First-principles data

Sc3TaC3 [C2/m] by r2SCAN+rVV10 => shear modulus 112 GPa, Young's modulus 269 GPa
Sc2Pd2Ga [C2/c] by r²SCAN => shear modulus 27.1 GPa, Young's modulus 75.3 GPa, Poisson ratio 0.39, density 6.94 g/cm³, hydrostatic bulk modulus 114 GPa, universal anisotropy index 2.8
K3U2Se6 [R-3c] by r2SCAN+rVV10 => shear modulus 14 GPa, Young's modulus 35 GPa
Zr5Si3O [P6_3/mcm] by r²SCAN => shear modulus 105 GPa, Young's modulus 257 GPa
Ti6O2N3 [C2/m] by r²SCAN => shear modulus 124 GPa, Young's modulus 316 GPa
PdSb2 [Pa-3] by r²SCAN => shear modulus 37.2 GPa, Young's modulus 98.8 GPa, Poisson ratio 0.33, density 8.37 g/cm³, hydrostatic bulk modulus 96.0 GPa, universal anisotropy index 0.84; vs measured: density = 8.625 g/cm³ (pyrite, 298 K)
ZrNiBN [P4/nmm] by r²SCAN => shear modulus 151 GPa, Young's modulus 378 GPa, Poisson ratio 0.25, density 7.14 g/cm³, hydrostatic bulk modulus 254 GPa, universal anisotropy index 0.36
CeB2C [R-3m] by r²SCAN => shear modulus 125 GPa, Young's modulus 296 GPa, Poisson ratio 0.18, density 6.06 g/cm³, hydrostatic bulk modulus 154 GPa, universal anisotropy index 0.46
KS3 [P2_1/c] by r2SCAN+rVV10 => shear modulus 7.5 GPa, Young's modulus 19.1 GPa, Poisson ratio 0.28, density 2.11 g/cm³, hydrostatic bulk modulus 14.2 GPa, universal anisotropy index 1.3; vs measured: KS3 (phase not stated): density = 2.287 g/cm³ (X-ray density)
orthorhombic SRO by r²SCAN => shear modulus 77 GPa; vs measured: shear modulus = 60.1 GPa (sound velocities)
Hf3PN6 [Cmc2_1] by r²SCAN => shear modulus 107 GPa, Young's modulus 276 GPa, Poisson ratio 0.29, density 9.55 g/cm³, hydrostatic bulk modulus 220 GPa, universal anisotropy index 0.75
Ca2AlTiSi2O9F [P1] by r²SCAN => shear modulus 74.9 GPa, Young's modulus 189 GPa, Poisson ratio 0.26, density 3.47 g/cm³, hydrostatic bulk modulus 127 GPa, universal anisotropy index 1.1
NaCl-type cerium antimonide by r2SCAN+rVV10 => shear modulus 34.2 GPa, Young's modulus 84.3 GPa, Poisson ratio 0.23, density 6.48 g/cm³, hydrostatic bulk modulus 52.3 GPa, universal anisotropy index 1.6; vs measured: bulk modulus = 71.5 GPa (powder, high-pressure X-ray diffraction)
SrSc2Ga4 [Immm] by r²SCAN => shear modulus 36.3 GPa, Young's modulus 91.5 GPa, Poisson ratio 0.26, density 4.93 g/cm³, hydrostatic bulk modulus 61.0 GPa, universal anisotropy index 2.1
Ti4SnPN2 [P-6m2] by r²SCAN => shear modulus 100 GPa, Young's modulus 252 GPa, Poisson ratio 0.26, density 5.78 g/cm³, hydrostatic bulk modulus 174 GPa, universal anisotropy index 0.16
CuMnF6 [R-3] by r2SCAN+U => shear modulus 29.4 GPa, Young's modulus 70.9 GPa, Poisson ratio 0.21, density 4.19 g/cm³, hydrostatic bulk modulus 35.5 GPa, universal anisotropy index 1.2
Ti3Al [P63/mmc] by r²SCAN => shear modulus 65.3 GPa, Young's modulus 166 GPa, Poisson ratio 0.27, density 4.28 g/cm³, hydrostatic bulk modulus 121 GPa, universal anisotropy index 0.16; vs measured: shear modulus = 59 GPa, Young's modulus = 145 GPa (α2), Poisson's ratio = 0.31 (polycrystal, 298 K), density = 4.2 g/cm³, bulk modulus = 113 GPa
NbIr5 [Cmmm] by r²SCAN => shear modulus 210 GPa, Young's modulus 523 GPa, Poisson ratio 0.25, density 19.9 g/cm³, hydrostatic bulk modulus 344 GPa, universal anisotropy index 0.24
Mg2Ge3O8 [P4_332] by r2SCAN+rVV10 => shear modulus 62 GPa, Young's modulus 164 GPa
Sr3Al2Si3O12 [Ia-3d] by r²SCAN => shear modulus 96 GPa, Young's modulus 241 GPa
In2RhS4 [Imma] by r²SCAN => shear modulus 26.0 GPa, Young's modulus 69.9 GPa, Poisson ratio 0.35, density 5.13 g/cm³, hydrostatic bulk modulus 75.6 GPa, universal anisotropy index 0.80
arsenic selenide [R-3m] by r2SCAN+D4 => shear modulus 24 GPa, Young's modulus 60 GPa; vs measured: As2Se3 (amorphous): shear modulus = 7.1 GPa (ultrasonic sound velocity); As2Se3 (amorphous, glass): Young's modulus = 18.3 GPa
MgPt6Ga8 [R-3] by r²SCAN => shear modulus 51.4 GPa, Young's modulus 138 GPa, Poisson ratio 0.35, density 11.8 g/cm³, hydrostatic bulk modulus 148 GPa, universal anisotropy index 0.10
Nb5Mo4Pt [P4/mmm] by r²SCAN => shear modulus 70.4 GPa, Young's modulus 191 GPa, Poisson ratio 0.36, density 10.4 g/cm³, hydrostatic bulk modulus 225 GPa, universal anisotropy index 0.61